DFT results

Calculations on Ti3Ni2 [P-3m1, trigonal] with PBEsol yield a lowest Γ-point phonon frequency excluding acoustic modes (imaginary reported as negative) of 151.0 1/cm.
Calculations on YAuO2 [P63/mmc] with PBEsol yield a lowest Γ-point phonon frequency excluding acoustic modes (imaginary reported as negative) of 23.75 1/cm.
With PBE, we obtain for α-LiGaO2 a lowest Γ-point phonon frequency excluding acoustic modes (imaginary reported as negative) of 186.9 1/cm, a direction-averaged optical dielectric constant of 3.756, a static refractive index n(0) averaged over directions of 1.938 and an optical birefringence (extraordinary minus ordinary) of -0.171. In experiments on LiGaO2 (Pna21), the electronic permittivity is 3.027 (along a, ellipsometry) and the refractive index is 1.6955 (single crystal, at 2600 nm, least principal value).
With SevenNet-l3i5 (machine-learned potential), we obtain for Ti3AlN [Pm-3m] (+3% uniaxial strain along [110]) a lowest Γ-point phonon frequency excluding acoustic modes (imaginary reported as negative) of 143.8 1/cm.
With PBEsol, we obtain for KLaTe2 [R-3m, rhombohedral] a lowest Γ-point phonon frequency excluding acoustic modes (imaginary reported as negative) of 87.80 1/cm, a Tr(κL)/3 at 300 K of 2.256 W/m·K, a κL (⊥ c, 300 K) of 2.708 W/m·K, a κL along the c axis at 300 K of 1.354 W/m·K and an isotopically pure lattice thermal conductivity κ_pure at 300 K, averaged over x, y and z of 2.289 W/m·K.
Calculations on rock-salt CdO ((111) plane strained biaxially by +1.5%) with SevenNet-0 (machine-learned potential) yield a lowest Γ-point phonon frequency excluding acoustic modes (imaginary reported as negative) of 218.4 1/cm.
With MACE-MPA-0 (machine-learned potential), we obtain for InB2N2P [P3m1, trigonal] a lowest Γ-point phonon frequency excluding acoustic modes (imaginary reported as negative) of 86.28 1/cm.
Calculations on NiAs-type ScTe [P63/mmc, hexagonal] (+1.2% uniaxial deformation along [0001]) with MACE-MPA-0 (machine-learned potential) yield a lowest Γ-point phonon frequency excluding acoustic modes (imaginary reported as negative) of 108.8 1/cm.
Calculations on α-Ta2C [P-3m1] (at 9 GPa) with LDA yield a lowest Γ-point phonon frequency excluding acoustic modes (imaginary reported as negative) of 136.9 1/cm.
Calculations on Ga2AlNAs2 [I-4m2] (+1% biaxial strain in the (001) plane) with PBEsol yield a lowest Γ-point phonon frequency excluding acoustic modes (imaginary reported as negative) of 72.59 1/cm.
With MEAM (force field), we obtain for Cu3Au-type PtCu3 ((111) plane strained biaxially by +1.5%) a lowest Γ-point phonon frequency excluding acoustic modes (imaginary reported as negative) of 97.88 1/cm.
With r²SCAN, we obtain for ZrTaN2 [P-6m2, hexagonal] a lowest Γ-point phonon frequency excluding acoustic modes (imaginary reported as negative) of 136.8 1/cm, a phonon-limited in-plane resistivity ρab at 300 K of 39.80 μΩ·cm, a c-axis resistivity due to electron-phonon scattering at 300 K of 17.60 μΩ·cm, an e-ph coupling constant of 0.516 and a mean free path of electrons at 300 K of 5.419 nm.